With DFT (r2SCAN), we obtain for Rh2FeGe (I4/mmm, tetragonal) (parallel spin alignment) an atomic volume of 13.5 Å³/atom.
Calculations on Ce2H2BrCl3 (P3m1, trigonal) with r2SCAN+rVV10 yield an atomic volume of 22.6 Å³/atom.
With DFT (r2SCAN), we obtain for Li4NCl (R-3m, rhombohedral) an atomic volume of 12.5 Å³/atom.
With DFT (r2SCAN), we obtain for Ti9N10 (P-4, tetragonal) an atomic volume of 9.9 Å³/atom.
With DFT (PBEsol), we obtain for BIT (I-43d, cubic) an atomic volume of 16.2 Å³/atom. When Bi4Ti3O12 (Fmmm) is measured, the volume is 12.97 Å³/atom (diffraction).
With WC, we obtain for Fe3Cr (P4/mmm, tetragonal) an atomic volume of 11.1 Å³/atom.
Calculations on AgPdSrBa (Amm2, orthorhombic) ((001) in-plane biaxial strain of -1%) with vdW-DF-cx yield an atomic volume of 29.6 Å³/atom.
With MS-PBEl, we obtain for LiPtPd2 (P4/mmm) an atomic volume of 14.0 Å³/atom.
Calculations on cadmium hydroxide fluoride (P2_12_12_1, orthorhombic) with HSE06+D3 yield an atomic volume of 11.3 Å³/atom.
Calculations on bismuth oxysulphide (P-3m1, trigonal) with DFT (r2SCAN) yield an atomic volume of 18.5 Å³/atom.
Calculations on Ni3Mg2La (P6/mmm, hexagonal) with DFT (r2SCAN) yield an atomic volume of 17.9 Å³/atom.
With PET-MAD-S 1.6 (machine-learned potential), we obtain for Al4Se3Po2 (C2/m) an atomic volume of 23.4 Å³/atom.
Calculations on Sn2AsTe (R3m, rhombohedral) with r2SCAN+rVV10 yield an atomic volume of 30.3 Å³/atom.
Calculations on FeMn3S6 (P1, triclinic) with DFT (r2SCAN) yield an atomic volume of 18.5 Å³/atom.
Calculations on RhTa5 (P4/mmm, tetragonal) with vdW-DF2 yield an atomic volume of 18.6 Å³/atom.
Calculations on ordered CdS0.5Te0.5 (Pmn2_1, orthorhombic) (pressure: 1 GPa) with DFT (PBEsol) yield an atomic volume of 28.5 Å³/atom.
With DFT (r2SCAN), we obtain for InRhIrO6 (P-31c) an atomic volume of 11.5 Å³/atom.
Calculations on SnPbCa2Te4 (R-3m, rhombohedral) with hybrid DFT (HSE06) yield an atomic volume of 33.3 Å³/atom.
With r2SCAN+rVV10, we obtain for SnMg5Br12 (C2/m, monoclinic) an atomic volume of 27.8 Å³/atom.
With r2SCAN+rVV10, we obtain for La4Ga3Si3ClF (R3m) an atomic volume of 22.6 Å³/atom.
With DFT (r2SCAN), we obtain for Ca2BaO3 (C2/m, monoclinic) an atomic volume of 16.0 Å³/atom.
With DFT (r2SCAN), we obtain for AlPd4Mg2La (R-3m, rhombohedral) an atomic volume of 18.5 Å³/atom.
Calculations on Zr5Hf3C4S2O2 (Pm, monoclinic) with DFT (PBEsol) yield an atomic volume of 13.5 Å³/atom.
With DFT (r2SCAN), we obtain for CrRbP2S7 (C2, monoclinic) an atomic volume of 24.8 Å³/atom.
Calculations on AlAuPdTi (F-43m, cubic) with DFT (r2SCAN) yield an atomic volume of 15.7 Å³/atom.
With DFT (r2SCAN), we obtain for Au2NiSc8 (C2/m, monoclinic) an atomic volume of 21.0 Å³/atom.
Calculations on LiZn2GaS4 (I-42m) with DFT (r2SCAN) yield an atomic volume of 19.7 Å³/atom.
Calculations on NiBiTe (Pmn2_1, orthorhombic) with r2SCAN+rVV10 yield an atomic volume of 23.0 Å³/atom.
Calculations on ScAsO3 (R3c, rhombohedral) with DFT (r2SCAN) yield an atomic volume of 12.5 Å³/atom.
With DFT (PBEsol), we obtain for AuTi2C MAX phase an atomic volume of 13.5 Å³/atom.
With DFT (PBEsol), we obtain for CdInBiTe (R3m) an atomic volume of 36.2 Å³/atom.
With DFT (r2SCAN), we obtain for terbium sesquiselenide (Pnma, orthorhombic) an atomic volume of 24.7 Å³/atom.